Computed values

CaAl2O4 (space group Pmmn) / r2SCAN+U, at the ground state's structure / estimated depth of the Ce³⁺ 5d level below the conduction band edge: 1.02 eV
PbMgZnF6 (space group P-31c, trigonal) / r2SCAN shifted to the HSE06 gap + SOC / refractive index n (λ → ∞): 1.59 / electronic part of the relative permittivity (εel): 2.52 / refractive index at a wavelength of 589 nm: 1.61 / double refraction at long wavelengths: 0.008 / Δn at 589 nm: 0.008 / Abbe value: 42
Y4RhAl (space group F-43m), neutral Al vacancy, Al-rich / r2SCAN meta-GGA / E_f (unrelaxed): 2.59 eV
GdTaO4 (space group P2/c), -2% biaxial strain in the (001) plane / r2SCAN0 / total magnetic moment per atom: 1.17 Bohr magnetons per atom [experiment: unstrained GdTaO4 (C2/c): saturation moment per atom = 1.147 μB (powder, saturating magnetisation at 2 K and 9 T)]
YPdSn (space group Pnma) / r2SCAN meta-GGA / nearest-neighbour Pd–Sn distance: 2.68 angstrom / nearest-neighbour Y–Pd distance: 3.11 angstrom
Sc2AlVO6 (space group R3) / r2SCAN+U / formation energy relative to the convex hull: 51 meV atom⁻¹ / density ρ: 4.24 g/cc
TiNi5Ga2 (space group I4/mmm, tetragonal) / r2SCAN meta-GGA / principal component of the electric field gradient at the titanium site: 0.15 ×10²¹ V/m² / (Vxx − Vyy)/Vzz at the Ti site: 0.00 / abs(CQ) for Ti: 0.889 MHz / highest ν_NQR(Ti): 0.190 MHz / principal component of the electric field gradient at the gallium site: -3.99 ×10²¹ V/m² / (Vxx − Vyy)/Vzz at the Ga site: 0.00
BaNd2CoS5 (space group I4/mcm, tetragonal) / HSE06 hybrid DFT (remark: 4f levels left out) / calculated energy gap: 2.26 eV
ordered Hf0.5Zr0.5O2 (space group Pc, monoclinic), defect pair of an yttrium-for-zirconium substitution and a tungsten-for-hafnium substitution, ordered mixed crystal / HSE06 hybrid DFT (remark: some electrons of W_Hf–Y_Zr(-7) may be the host's own; W_Hf–Y_Zr(-7) may not be converged; some electrons of W_Hf(-6) may be the host's own; W_Hf(-6) may not be converged; the host may rearrange around W_Hf(-6)) / binding energy of the complex for W(Hf)⁶⁻ + Y(Zr)⁻ -> (W(Hf)–Y(Zr))⁷⁻ (energy cost of separating the pair): -0.37 eV
NiRu2PtAl4 (space group R-3m, rhombohedral) / r2SCAN meta-GGA / λ_dip (reflectance): 410 nm / R_min at the reflectivity dip: 34 %
Ba2Sn (space group Pnma), Sn vacancy / r2SCAN with HSE06 band edges (remark: further charges may be stable) / (2+/+) defect level above the top of the valence band: 0.34 eV / (2+/+) defect level below the bottom of the conduction band: 0.02 eV / (+/0) defect level above the top of the valence band: 0.36 eV / (+/0) defect level below the bottom of the conduction band: 0.01 eV
BaBiO(BO3) (space group C2/m, monoclinic) / r2SCAN meta-GGA / cV(298 K): 0.304 J g⁻¹ K⁻¹
Sr7PtGa16Te16Se16(100) slab (space group P2, monoclinic) / r2SCAN meta-GGA / surface energy γ: 0.34 J/m2
Mg3IrSi3 (space group C2/m) / r2SCAN meta-GGA / Si–Si nearest-neighbor distance: 2.36 angstrom / nearest-neighbour Ir–Si distance: 2.39 angstrom / nearest-neighbour Mg–Si distance: 2.72 angstrom / nearest-neighbour Mg–Ir distance: 2.76 angstrom
ZrIrPdZn (space group I-4m2, tetragonal) / r2SCAN meta-GGA / nearest-neighbour Ir–Zn distance: 2.77 angstrom / nearest-neighbour Zr–Ir distance: 2.77 angstrom / nearest-neighbour Zr–Pd distance: 2.77 angstrom
VRhIr (space group Cmcm, orthorhombic) / r2SCAN meta-GGA / principal component of the electric field gradient at the vanadium site: 0.83 ×10²¹ V/m² / (Vxx − Vyy)/Vzz at the V site: 0.60 / abs(CQ) for V: 1.05 MHz / highest ν_NQR(V): 0.216 MHz / principal component of the electric field gradient at the rhodium site: 0.76 ×10²¹ V/m²